Computed values

r2SCAN run on triclinic Tl2MgCaBr5Cl (P1) finished: ΔEf = -1.74 eV atom⁻¹
r2SCAN+rVV10 with HSE06 band edges run on C17H10AgF5N4O2 (P-1), S on F's site, site 2i at 0.39 0.67 0.2, in equilibrium with the phases into which the crystal would decompose finished: formation energy for EF in the middle of the band gap = 1.63 eV
LAK run on cubic Fe15Mn (Pm-3m) finished: net magnetization = 2.75 μB per atom
BEEF-vdW, with its ensemble's spread run on rhombohedral aluminum trihydride (R-3c) finished: ΔEf = 0.00 eV atom⁻¹ [measured: formation enthalpy = -12 kJ/mol (298 K, calorimetry)]
HSE06 run on orthorhombic sodium triniobate (Ibam), (1 1 0) surface plane, terminated by 2 O, with O and Na2Nb2 beneath, from the bulk band edges finished: E_vac − E_VBM = 7.37 eV
r2SCAN run on tetragonal Nb2CeSr2N6 (I4/mmm) finished: modulus of elasticity in shear = 74 GPa, modulus of elasticity = 191 GPa
r2SCAN run on monoclinic TiPdSr2O6 (P2_1/c) finished: theoretical Eg (direct) = 1.12 eV
r2SCAN run on tetragonal ordered Mg0.25Zn0.75S (I-42m) finished: ω_max = 395 1/cm, highest zone-center longitudinal optical phonon frequency = 395 1/cm, average phonon frequency = 223 1/cm, TD derived from the average phonon frequency = 427 K, widest phononic band gap = 39 1/cm, zero-point energy correction = 41.4 meV per atom
r2SCAN run on Pr4O4(PO4)Cl (Pmn21) finished: average self-force constant of Pr = 225 N/m, average self-force constant of P = 992 N/m, average self-force constant of O = 241 N/m, average self-force constant of Cl = 30 N/m
r2SCAN+U run on tetragonal MoSnCrO6 (P4_2nm), at T = 600 K finished: κ_lat (a axis) = 9.8 W/m-K, phonon thermal conductivity along b = 9.8 W/m-K, c-axis phonon thermal conductivity kph = 11 W/m-K
r2SCAN run on NaLa2TaO6 (P21/c), -2.4% biaxial strain in the (010) plane, other dimensions held (remark: without LO-TO splitting) finished: highest Γ-point phonon frequency = 761 1/cm
r2SCAN run on Sc6Ni16Si7 (Fm-3m) finished: bandwidth of hyperbolic dispersion = 0.00 eV, CIELAB chroma = 4, color coordinate L* = 77, a* = 2, yellowness (b*) = 3, smallest principal value of ħω_p = 2.78 eV
r2SCAN+rVV10 run on amorphous Si30Zr27Hf24Al19 oxynitride with 31% N (remark: a learned potential made the glass) finished: harmonic cV at 500 K = 0.524 J/g·K, harmonic cV at 600 K = 0.549 J/g·K
r2SCAN+D3 run on Mg4Nb2O9 (P-3c1) finished: ΔEf = -3.03 eV atom⁻¹ [measured: formation enthalpy = -4424 kJ/mol, or -3.057 eV/atom (powder, DSC heat of reaction of MgO with Nb2O5)]
r2SCAN run on full-Heusler AlCrCo2 finished: cobalt 3d occupation number per atom = 7.9, occupied Co 3d band center relative to the Fermi level = -1.87 eV, chromium 3d occupation number per atom = 5.2, occupied Cr 3d band center relative to the Fermi level = -1.93 eV, aluminum 3p occupation number per atom = 2.5, occupied Al 3p band center relative to the Fermi level = -3.50 eV
M06-HF run on epsilon-indium(II) selenide finished: theoretical min. direct gap = 5.882 eV [measured: band gap = 1.31 eV (4 K, near-band-edge photoluminescence peak)]
r2SCAN run on orthorhombic Ag3BaF6 (Cmmm), (0 4 1) surface plane (remark: perhaps lowered by a distortion) finished: specific surface energy = 0.31 J/m2
Boltzmann equation in PET-MAD, on a structure that the potential relaxed and DFT didn't run on monoclinic InZn2AuSb8 (P2_1), temperature: 300 finished: directionally averaged lattice contribution to the thermal conductivity at 300 K (MLFF + BTE) = 0.90 W/m-K, largest principal value of the lattice thermal conductivity tensor at 300 K (machine learning interatomic potential, phonon BTE) = 1.03 W/m-K, lowest principal lattice thermal conductivity (LTC) at 300 K from a phonon BTE calculation with a machine learning potential (MLP) = 0.81 W/m-K, MLIP-based Boltzmann-transport lattice thermal conductivity anisotropy (highest/lowest direction) at 300 K = 1.27, isotropic average of κl at 300 K in the absence of isotopic disorder (MLFF-based Boltzmann transport calculation) = 0.90 W/m-K, phonon ⟨Γ/ω⟩ at 300 K (MLIP, BTE) = 2.17 %
r2SCAN run on LaMg2Co (Cmcm) finished: volume = 23.0 Å³/atom
r2SCAN run on cubic GaIrFe2 (F-43m) finished: net magnetization = 1.45 μB per atom
r2SCAN run on trigonal In2Pd2Mg (P-3m1) finished: ratio of the two largest principal plasma energies (smaller/larger) = 0.98, flat-surface solar absorptance = 35 %, T_vis (daylight, 10 nm thick film) = 41 %, LSPR quality factor −ε′/ε″ (λ = 633 nm) = 0.26, reflectivity at 633 nm = 38 %, reflectance difference between polarizations at 633 nm = 40 points
rev-vdW-DF2 run on Mn2GeCl6 (P-31m) finished: net magnetization = 1.11 μB per atom
r2SCAN+rVV10 run on hexagonal stannous telluride (P6_3/mmc) finished: orbital-resolved DOS at EF for Sn 5s (eV⁻¹ per Sn atom) = 0.028, orbital-resolved DOS at EF for Sn 5p (eV⁻¹ per Sn atom) = 0.18, orbital-resolved DOS at EF for Te 5s (eV⁻¹ per Te atom) = 0.025, orbital-resolved DOS at EF for Te 5p (eV⁻¹ per Te atom) = 0.061
r2SCAN run on NiAu5In4 (C2/m) finished: ⟨q_Bader⟩(Ni) = -0.34 e, ⟨q_Bader⟩(Au) = -0.48 e, ⟨q_Bader⟩(In) = 0.69 e